1. monoclinic V4CSe5 in C2/m, #12: DFT-r2SCAN d ln M/d ln V 1.03
2. Y2MgSn in P4/mmm: DFT-r2SCAN d ln M/d ln V 1.13, bulk modulus under hydrostatic loading 54.8 GPa
3. tetragonal Pd4VMg in P4/mmm, #123: DFT-r2SCAN d ln M/d ln V 1.55, bulk modulus under hydrostatic loading 146 GPa
4. rhombohedral Fe7Ta6 in R-3m, #166: DFT-r2SCAN d ln M/d ln V 1.51, bulk modulus under hydrostatic loading 193 GPa
5. tetragonal CrMoSc2 in P4mm, #99: DFT-r2SCAN d ln M/d ln V 5.30, bulk modulus under hydrostatic loading 76.2 GPa
6. cubic BiSnTi6 in Pm-3, #200: DFT-r2SCAN d ln M/d ln V 1.16, bulk modulus under hydrostatic loading 111 GPa
7. monoclinic Pd2Ca6N in P2_1/c, #14: DFT-r2SCAN d ln M/d ln V -2.75, bulk modulus under hydrostatic loading 37.0 GPa
8. B20 iron monogermanide in P2_13, #198: DFT-r2SCAN d ln M/d ln V 1.91, bulk modulus under hydrostatic loading 106 GPa [measured: bulk modulus 135 GPa (cubic B20, 230 K, high-pressure synchrotron powder diffraction)]
9. orthorhombic Cu2NiZr3 in Cmmm, #65: DFT-r2SCAN d ln M/d ln V 2.24, bulk modulus under hydrostatic loading 129 GPa
10. SrFe2Ga3 in Cmcm: DFT-r2SCAN d ln M/d ln V 0.74, bulk modulus under hydrostatic loading 75.6 GPa
11. tetragonal Be12Cr in I4/mmm, #139: DFT-r2SCAN d ln M/d ln V 1.75, bulk modulus under hydrostatic loading 120 GPa
12. tetragonal IrCo3La2Si4 in P-4m2, #115: DFT-r2SCAN d ln M/d ln V 2.85, bulk modulus under hydrostatic loading 121 GPa
13. tetragonal Al2Ir2CrTi2Mg in P-4m2, #115: DFT-r2SCAN d ln M/d ln V 1.61, bulk modulus under hydrostatic loading 175 GPa
14. rhombohedral GaRh2Ba2 in R-3m, #166: r²SCAN+rVV10 d ln M/d ln V -0.81, bulk modulus under hydrostatic loading 18.8 GPa
15. rhombohedral CuIr2Fe in R-3m, #166: DFT-r2SCAN d ln M/d ln V 1.12, bulk modulus under hydrostatic loading 248 GPa
16. Ni5Pd4 in I4/mmm: DFT-r2SCAN d ln M/d ln V 0.69, bulk modulus under hydrostatic loading 193 GPa
17. orthorhombic BiNiLa2 in Pnma, #62: r²SCAN+rVV10 d ln M/d ln V 1.56, bulk modulus under hydrostatic loading 52.6 GPa
18. orthorhombic Al3Ba4Si in Pmm2, #25: DFT-r2SCAN d ln M/d ln V 0.21, bulk modulus under hydrostatic loading 24.4 GPa
19. Sr2RhHfO6 in C2/m: DFT-r2SCAN d ln M/d ln V 0.13, bulk modulus under hydrostatic loading 177 GPa
20. monoclinic PdFeCa2O6 in C2/m, #12: r²SCAN+U d ln M/d ln V 0.53, bulk modulus under hydrostatic loading 156 GPa
21. tetragonal FeNb2B2 in P4/mbm, #127: DFT-r2SCAN d ln M/d ln V 1.32, bulk modulus under hydrostatic loading 246 GPa
22. cubic SrBa7 in Fm-3m, #225: DFT-r2SCAN d ln M/d ln V 0.54, bulk modulus under hydrostatic loading 8.4 GPa
23. tetragonal CoGdSi in P4/nmm, #129: DFT-r2SCAN d ln M/d ln V 0.05, bulk modulus under hydrostatic loading 92.3 GPa
24. hexagonal SnAuTi in P6_3mc, #186: DFT-r2SCAN d ln M/d ln V 1.46, bulk modulus under hydrostatic loading 72.4 GPa